Calculations on NaPb2SbTe4 (P2/m, no. 10) with HSE06 yield a calculated energy band gap of 0.3 eV.
With GW (G0W0@PBEsol), we obtain for KLiTe (P4/nmm, no. 129) a calculated energy band gap of 3.8 eV.
Calculations on Th2PON (P3m1, no. 156) with HSE06 yield a calculated energy band gap of 2.0 eV.
With PBEsol, we obtain for TaW2 (Fmmm, no. 69) (-1.2% uniaxial strain along [001]) a calculated energy band gap of 0.0 eV.
With HSE06, we obtain for AlN (aluminium nitride) (-2% biaxial strain in the (0001) plane) a calculated energy band gap of 5.9 eV. In experiments on unstrained AlN (hexagonal, P63mc), the band gap is 6.3 eV.
With PBEsol, we obtain for LiNO3 (lithium nitrate) (R-3c, no. 167) (+0.8% biaxial strain in the (0001) plane) a calculated energy band gap of 3.1 eV.
Calculations on Cs2WS4 (cesium tetrathiotungstate) (P3m1, no. 156) with HSE06 yield a calculated energy band gap of 2.8 eV.
With GLLB-SC, we obtain for C (Fd-3m) (+1.6% uniaxial strain along [001], other dimensions held) a calculated energy band gap of 5.1 eV. Experimentally, unstrained C (diamond, Fd-3m) has a band gap of 5.48 eV (0 K).
With HSE06, we obtain for CuGaTe2 (P-4m2) a calculated energy band gap of 0.7 eV. As measured, CuGaTe2 (chalcopyrite, I-42d) has a band gap of 1.23 eV.
With optB86b-vdW, we obtain for Ga2GeSe2 (P3m1, no. 156) a calculated energy band gap of 0.2 eV.
With HSE06, we obtain for SiS2 (silicon(IV) sulfide) (I-42d, no. 122) a calculated energy band gap of 2.7 eV.
Calculations on Mg2ZnP2 (P-3m1, no. 164) with DD-RSH-CAM with spin-orbit coupling yield a calculated energy band gap of 1.5 eV.
Calculations on Be2AlF7 (R-3, no. 148) with HSE06 yield a calculated energy band gap of 10.5 eV.
Calculations on Cs7K7As2Te4 (P3m1) with PBE yield a calculated energy band gap of 0.5 eV.
Calculations on HAsO2 (metaarsenious acid) (Pna21, no. 33) with r²SCAN+D4 yield a calculated energy band gap of 4.3 eV.
With PBE+D3(BJ), we obtain for CsAu (caesium auride) (Pm-3m, no. 221) (-3.6% uniaxial strain along [001]) a calculated energy band gap of 0.8 eV. In experiments on unstrained CsAu (Pm-3m), the band gap is 2.5 eV.
With GW (G0W0@PBEsol), we obtain for ZrSiC2 (R3m, no. 160) (+1.5% uniaxial strain along [0001]) a calculated energy band gap of 1.3 eV.
With HSE06, we obtain for perovskite-type cadmium metagermanate a calculated energy band gap of 2.9 eV.
Calculations on a 2D sheet of GeSSe (two layers, turned 180°, S over S) with LDA yield a calculated energy band gap of 0.0 eV.
With DD-r²SCANH with spin-orbit coupling, we obtain for KAs4O6Cl (P6/mmm) a calculated energy band gap of 5.9 eV.
With GW (G0W0@PBE), we obtain for zinc blende aluminum monophosphide (+2.4% uniaxial strain along [001], other dimensions held) a calculated energy band gap of 2.3 eV. Experimentally, unstrained AlP (F-43m) has a band gap of 2.45 eV (300 K).
Calculations on SrSb2S4 (R-3m, no. 166) with r²SCAN+rVV10 yield a calculated energy band gap of 1.1 eV.
Calculations on BiTeF (R-3m, no. 166) with HSE06 yield a calculated energy band gap of 1.7 eV.
With r2SCAN, we obtain for CaEuSc2O5 (Cmcm) a calculated energy band gap of 0.0 eV.
With HSE06, we obtain for CsPt2O3 (P-3m1) a calculated energy band gap of 2.4 eV.
With LDA, we obtain for RuIrNiAl3 (P4mm, no. 99) a calculated energy band gap of 0.0 eV.
With SCAN, we obtain for ScC2 (P6/mmm) (on the lattice of ScB2) a calculated energy band gap of 0.0 eV.
With r2SCAN, we obtain for La2Hf3N6 (I4/mmm) a calculated energy band gap of 0.0 eV.
Calculations on KTaF6 (potassium hexafluorotantalate(V)) (P-31c, no. 163) with HSE06 yield a calculated energy band gap of 8.8 eV.
Calculations on CdMnS2 (Cm, no. 8) with PBEsol yield a calculated energy band gap of 0.4 eV. When Mn0.5Cd0.5S (alloy) is measured, the optical gap is 2.24 eV (powder, direct-gap plot, (αhν)^2, diffuse reflectance Tauc plot).
With HSE06, we obtain for Mg6SbPN2 (I-42m, no. 121) a calculated energy band gap of 2.0 eV.
With r²SCAN+rVV10, we obtain for Co5Se4I2 (P-4m2, no. 115) a calculated energy band gap of 0.0 eV.